Simulation summary

[DD-RSH-CAM with spin-orbit coupling] Sr3SnS4 (R3m): computed band-gap energy = 1.76 eV
[r2SCAN] rubidium auride oxide (Rb3AuO) (Cmcm, no. 63): mean atomic volume = 32.2 Å3/atom [observed: Rb3AuO (Pm-3m): volume = 33.29 Å³/atom (diffraction)]